r2SCAN+U+rVV10 gives Ba2CrCl6 [P21/c] an average Bader volume of Ba of 25.7 Å^3, an average Bader volume of Cr of 11.5 Å^3 and an average Bader volume of Cl of 30.9 Å^3. r2SCAN+U+rVV10 predicts that TiN2O6 [P1, No. 1] has a volumetric mass density of 2.42 g/cc and an energy relative to competing phases of 25 meV/atom. r2SCAN with HSE06 band edges predicts that a H monovacancy (VH) in Li4CaB10O16(OH)4 [Pnc2, No. 30] (site 4c at 0.32 0.12 0.36, in the growth that favours it most) (remark: further charges may be stable) has a defect formation energy ΔH_D,q (q = 0, E_F = E_V) of 1.75 eV and a defect formation energy ΔH_D,q (q = -1, E_F = E_V) of 3.82 eV. r²SCAN predicts that KLiC12 [P6/mmm] has a magnetic moment of 0.0 μB per atom. r2SCAN+rVV10 with HSE06 band edges predicts that interstitial Li (Li_i) in PdSe2O5 [C2/c, No. 15] (in equilibrium with the phases into which the crystal would decompose) (remark: further charges may be stable) has a formation energy (E_F = E_g/2) of 1.53 eV. r²SCAN gives SrSn4 [R-3m, No. 166] a volume per atom of 34 A^3/atom. In experiments on SrSn4 (Cmcm), the volume is 28.32 Å³/atom (293 K, diffraction). r2SCAN+rVV10 with HSE06 band edges gives the cubic ZnS(100)/tetragonal HfO2(001) interface, lattice match 2 a ΔE_v (ZnS relative to HfO2) of 3.14 eV and a ΔE_c (ZnS relative to HfO2) of 0.236 eV. r²SCAN gives YCo4Sn4Ge2 [I-42m, No. 121] a shortest Co–Ge distance of 2.42 angstrom, a shortest Co–Sn distance of 2.49 angstrom and a shortest Y–Co distance of 2.94 angstrom.